First-principles data

DD-RSH-CAM gives O vacancy in UO3 in Pm-3m (remark: further charges may be stable; The perfect crystal gains by a distortion that a defect or a carrier set off in another calculation, so it is probably unstable at 0 K, and these numbers are for the undistorted form) a (+1/+2) defect level above the top of the valence band of 0.08 eV, a (+1/+2) defect level below the bottom of the conduction band of 4.45 eV, a (0/+1) defect level above the top of the valence band of 3.68 eV and a (0/+1) defect level below the bottom of the conduction band of 0.85 eV.
r²SCAN gives EuGaGe in P63/mmc a crystal elongation from the Wulff construction of 1, a flatness of the crystal's equilibrium form of 1.02, a relative area of the most exposed facet family in the Wulff construction of 92 %, an area-averaged γ of the equilibrium crystal shape (ECS) of 0.77 J/m2, an E_f of a 5 nm nanoparticle of -0.559 eV atom⁻¹ and a sphericity of the equilibrium crystal shape of 0.91.
r2SCAN+rVV10 predicts that C8H10N2O3 in Cc has a hole effective mass at 12° from the normal to the bc plane of 3.0 mₑ, a hole effective mass along b of 11 mₑ and an effective mass of holes at 12° to the c-axis of 20 mₑ.
HSE06 + spin-orbit coupling gives Hg₀.₂₅Mg₀.₇₅Se₀.₈₁₂₅Te₀.₁₈₇₅/Hg₀.₁₂₅Zn₀.₈₇₅Se₀.₁₈₇₅Te₀.₈₁₂₅ grown on GaSb(001) a conduction-band offset (Hg₀.₁₂₅Zn₀.₈₇₅Se₀.₁₈₇₅Te₀.₈₁₂₅ minus Hg₀.₂₅Mg₀.₇₅Se₀.₈₁₂₅Te₀.₁₈₇₅) of 0.338 eV, a valence-band offset (Hg₀.₂₅Mg₀.₇₅Se₀.₈₁₂₅Te₀.₁₈₇₅ minus Hg₀.₁₂₅Zn₀.₈₇₅Se₀.₁₈₇₅Te₀.₈₁₂₅) of -0.839 eV, a theoretical energy gap of Hg₀.₂₅Mg₀.₇₅Se₀.₈₁₂₅Te₀.₁₈₇₅ of 1.966 eV and a theoretical energy gap of Hg₀.₁₂₅Zn₀.₈₇₅Se₀.₁₈₇₅Te₀.₈₁₂₅ of 1.465 eV.
r2SCAN with HSE06 band edges predicts that N at the O position in monazite-type BiPO₄ (on the 4e position, fractional coordinates 0.35, 0.6, 0.04) has a zero-phonon line energy E_ZPL for capture of an electron by the defect with charge 0 of 3.61 eV, a lattice relaxation energy for electron capture by the 0 charge state of 1.34 eV, a mean phonon energy of the q → q − 1 electron-capture transition with q = 0 of 64 meV, a S (Huang–Rhys, lower bound) for e⁻ capture at q = 0 of 21.0, a classical electron capture barrier for charge state 0 of 0.96 eV and a PL peak position for radiative electron capture by the 0 charge state of 2.27 eV.
When GaN (P63mc) is measured, the highest zone-centre phonon is 692 cm⁻¹ (300 K, inelastic x-ray scattering). PBEsol, harmonic, on the crystal relaxed again in that gives wurtzite GaN in P63mc (remark: without LO-TO splitting) an ω_max(Γ) of 678 cm⁻¹.
r²SCAN predicts that Ta on Nb's site in amorphous Nb2O5 (mean over sites, Fermi level at the valence band's top, against bcc Ta and bcc Nb) (remark: the same calculation in HSE06 failed its lab check; a learned potential made the glass) has a ΔE_f (charge state +1) of -1.00 eV, a ΔE_f (charge state 0) of -0.66 eV, a ΔE_f (charge state -1) of 2.49 eV and a ΔE_f (charge state -2) of 5.66 eV.
r²SCAN predicts that nickel iridium sulfide (Ni₈IrS₈) in Fm3̄m has a magnetic transition temperature (MFA) of 103 K, a paramagnetic Curie temperature θ_p of 103 K and a width of the magnon spectrum of 233 meV.